The (001) surface of Na3ScF6 in P21/c (4.1 Å film) was studied in hybrid DFT (HSE06), where its calculated smallest direct gap equals 7.694 eV. Ba7Al(BO3)6 in R-3 was studied in DFT (r2SCAN), where its mean on site force constant (Ba) equals 88 N/m, its mean on site force constant (Al) equals 205 N/m, its mean on site force constant (B) equals 559 N/m and its mean on site force constant (O) equals 269 N/m. Within r2SCAN + SOC, Bi2 O2 S1 in I4/mmm (remark: The undoped crystal's own electrons and holes change the coefficient by 10 μV/K or more up to 10¹⁹ per cm³ at 900 K, and the second set's often at heavier doping and lower temperature too. Those values hang on the gap, and on giving electrons and holes the same relaxation time. r2SCAN usually makes a gap too narrow. HSE06 gives these bands a gap of 1.27 eV) is found to have a undoped conductivity over relaxation time (a, 600 K) of 0.0030 ×10¹⁸ per Ω m s, a undoped conductivity over relaxation time (a, 900 K) of 0.10 ×10¹⁸ per Ω m s, a undoped conductivity over relaxation time (c, 600 K) of 0.00088 ×10¹⁸ per Ω m s and a undoped conductivity over relaxation time (c, 900 K) of 0.027 ×10¹⁸ per Ω m s. intermetallic La2Ir2Cu in Immm was studied in PET-OMat-S (machine-learned potential), where its bulk modulus equals 108 GPa. Zn2VN3 in Cmc21 was studied in DFT (r2SCAN), where its electron density of states mass equals 0.85 m_e, its effective density of conduction states at 300 K equals 2e+19 per cm³, its distance to the next conduction band equals 0.50 eV, its hole mass equals 1.2 m_e, its hole density of states mass equals 2.1 m_e and its effective density of valence states at 300 K equals 7.8e+19 per cm³. Within r2SCAN+U, F1 O5 V3 in Pmn2_1 is found to have a mean phonon frequency (V) of 300 cm-1, a mean phonon frequency (O) of 438 cm-1 and a mean phonon frequency (F) of 307 cm-1. N-type conduction in strontium calcium antimonide (Sr2Ca3Sb4) in P2_1/c was studied in HSE06 + SOC, where its highest power factor over relaxation time (300 K) equals 46 ×10¹⁰ W/(m K² s), its highest power factor over relaxation time (600 K) equals 66 ×10¹⁰ W/(m K² s) and its highest power factor over relaxation time (900 K) equals 75 ×10¹⁰ W/(m K² s). The neutral point defect V_{Sn} in intermetallic AgAu3Sn in C2/c (supercell of 30 atoms) was studied in DFT (LDA), where its density of states within about 0.4 eV of the Fermi level equals 0.299 states/eV per atom. Within r2SCAN + SOC, gold gallium sulfide (AuGaS2) in Fdd2 is found to have a r2SCAN gap with the coupling of 1.91 eV. A V_{W}-Ta_{W} pair in 2H-WS2 was studied in DFT (r2SCAN) (remark: Ta_W–v_W(-3) may not be converged), where its transition level above valence band (-2/-3) equals 1.05 eV. δ-AuSn in P63/mmc was studied in DFT (r2SCAN), where its magnetic moment equals 0.00 μB/atom. barium palladium antimonide (BaPdSb2) in Cmcm was studied in DFT (r2SCAN), where its plasma energy equals 3.5 eV, its root mean square Fermi speed equals 0.69 ×10⁶ m/s, its coupling weighted logarithmic mean phonon energy equals 9.2 meV, its coupling weighted root mean square phonon energy equals 11 meV, its lambda times mean square phonon energy equals 44 meV² and its phonon energy below which half of lambda lies equals 8.8 meV. Co2 Fe3 Mo5 O30 Sr10 in P-1 was studied in r2SCAN+U (remark: One compound that might be among its lowest competing phases, Sr20CoFe9Mo10O60 (from the Materials Project, space group P-1, with 200 atoms in its primitive cell), went uncalculated, so the energy above the hull may be too low), where its energy above hull equals 9 meV/atom. cadmium manganese selenide (CdMnSe2) in Cm was studied in DFT (r2SCAN) (remark: doubtful), where its hole mass (harmonic mean over directions) equals 0.433 m_e. zinc ruthenium tantalum oxide (ZnRuTaO6) in P4_2nm was studied in DFT (r2SCAN), where its shear modulus equals 85.0 GPa, its Young's modulus equals 224 GPa, its Poisson ratio equals 0.32, its density equals 7.38 g/cm³, its hydrostatic bulk modulus equals 204 GPa and its universal anisotropy index equals 1.6. AgKIn2O2 in Cm was studied in LAK (remark: doubtful: it includes the strain energy of another functional's geometry), where its formation energy equals -1.11 eV/atom.